Measured properties

[experimental] HoTl (CsCl type, Pm-3m, 2 atoms per cell): cell volume = 51.48 Å³, or 25.74 Å³ per atom
[experimental] SrIn2P2 (P63/mmc, Z = 2, 90 K, diffraction): cell volume = 258.6 Å³, or 25.86 Å³ per atom
[experimental] ThAs (Fm-3m, Z = 4, X-ray diffraction): cell volume = 213.6 Å³, or 26.70 Å³ per atom
[experimental] SrMoO4 (scheelite type, I41/a, 24 atoms per cell): cell volume = 346.5 Å³, or 14.44 Å³ per atom